First-principles data

- monoclinic K3Nb2AsSe11 [#9]: revPBE+D3 formation enthalpy -0.69 eV per atom
- tetragonal LaKF4 [#123]: LDA formation enthalpy -3.93 eV per atom
- KV3Sb5 [P6/mmm]: r²SCAN+rVV10 formation enthalpy -0.30 eV per atom
- trigonal Ca2GeS3 [#164]: r²SCAN+rVV10 formation enthalpy -1.67 eV per atom
- rhombohedral Hg2TlAs2 [#166]: rev-vdW-DF2 formation enthalpy 0.01 eV per atom
- monoclinic La5Os2O12 [#12]: r2SCAN formation enthalpy -2.88 eV per atom
- tetragonal PdSe (palladium(II) selenide) [#135]: r²SCAN0 formation enthalpy -0.56 eV per atom
- LuB12 [Fm-3m]: r2SCAN formation enthalpy -0.26 eV per atom
- orthorhombic Bi3AsS6 [#36]: PBEsol formation enthalpy -0.28 eV per atom
- tetragonal La2TiPdAs2O2 [#115]: r2SCAN formation enthalpy -2.28 eV per atom
- hexagonal CaPtH6 [#186]: r2SCAN formation enthalpy -0.47 eV per atom
- NbMnCoPt [Pmmm]: GAM (remark: doubtful: it includes the strain energy of another functional's geometry) formation enthalpy -0.14 eV per atom
- orthorhombic CsCoPdF6 [#74]: r²SCAN+U formation enthalpy -2.19 eV per atom
- trigonal Bi3TeS2 [#164]: vdW-DF-cx formation enthalpy -0.27 eV per atom
- rhombohedral PtN2O2 [#166]: LDA (remark: doubtful: it includes the strain energy of another functional's geometry) formation enthalpy -0.47 eV per atom
- cubic LaAu3Sc4O12 [#204]: r2SCAN formation enthalpy -2.50 eV per atom
- tetragonal CeTeCl [#129]: HSE06 formation enthalpy -2.04 eV per atom
- rhombohedral AlGa4NP4 [#160]: PET-OMAD-S (machine-learned potential) formation enthalpy -0.39 eV per atom
- orthoferrite SmFeO3 [Pnma]: HSE06 formation enthalpy -2.73 eV per atom [observed: formation enthalpy -1367 kJ/mol (compiled experimental thermochemistry)]
- tetragonal CsRbK2OI2 [#107]: HSE06 formation enthalpy -1.44 eV per atom
- monoclinic La4MgNi2 [#9]: r2SCAN formation enthalpy -0.15 eV per atom
- chalcopyrite TlCuS2: r2SCAN formation enthalpy -0.32 eV per atom [observed: formation enthalpy -93.59 kJ/mol (298 K, EMF with Cu4RbCl3I2 solid electrolyte)]
- rhombohedral Hf3ZrCl8 [#160]: PET-OMat-S+D3(BJ) (machine-learned potential) formation enthalpy -1.86 eV per atom
- orthorhombic Ti3Ge4Si2 [#21]: SCAN (remark: doubtful: it includes the strain energy of another functional's geometry) formation enthalpy -0.47 eV per atom
- TlGaSSe [R3m]: MACE-MPA-0+D3(BJ) (machine-learned potential) formation enthalpy -0.37 eV per atom
- triclinic RbPuSiSe4 [#2]: r²SCAN+rVV10 formation enthalpy -1.34 eV per atom
- V5Fe6Zn [Immm]: r2SCAN formation enthalpy -0.04 eV per atom
- Hf4SnGeN2 [P-6m2]: r2SCAN formation enthalpy -1.14 eV per atom
- tetragonal Pb5S2SeTe2 [#107]: PBEsol formation enthalpy -0.42 eV per atom
- cubic YbNi4Au [#216]: r2SCAN formation enthalpy -0.25 eV per atom
- tetragonal Ag2MnPbSe4 [#121]: WC (remark: doubtful: it relaxed to a cell whose proportions differ from the given one's by over 8%) formation enthalpy -0.16 eV per atom
- KCu3Te2 [C2/m]: r2SCAN formation enthalpy -0.40 eV per atom